PtF4 (space group Fdd2), (010) surface, ending in half a plane of F over half a plane of F and Pt, from the bulk band edges by DFT (r2SCAN) => surface ionization potential 10.7 eV
rhombohedral Sb2Te3 (space group R-3m), +3.6% shear strain between [11-20] and [0001] by r2SCAN+D3(BJ) (remark: without LO-TO splitting) => ω$_{max}$(Γ) 174 1/cm; vs expt.: unstrained Sb2Te3 (rhombohedral layered tetradymite type, R-3m): highest zone-centre phonon 165.3 cm⁻¹ (single crystal, 300 K, Raman spectroscopy)
Cu$_2$CoB$_2$O$_6$ (space group P2$_1$/c) by r2SCAN+U => average volume per atom 10 Å³/atom; vs expt.: volume 9.90 Å³/atom (diffraction)
BaTiS$_3$ (barium titanium trisulfide) (space group Pnma) by DFT (r2SCAN) => absolute value of the nuclear quadrupole coupling constant of titanium 1.66 MHz, highest nuclear quadrupole resonance frequency of titanium 0.340 MHz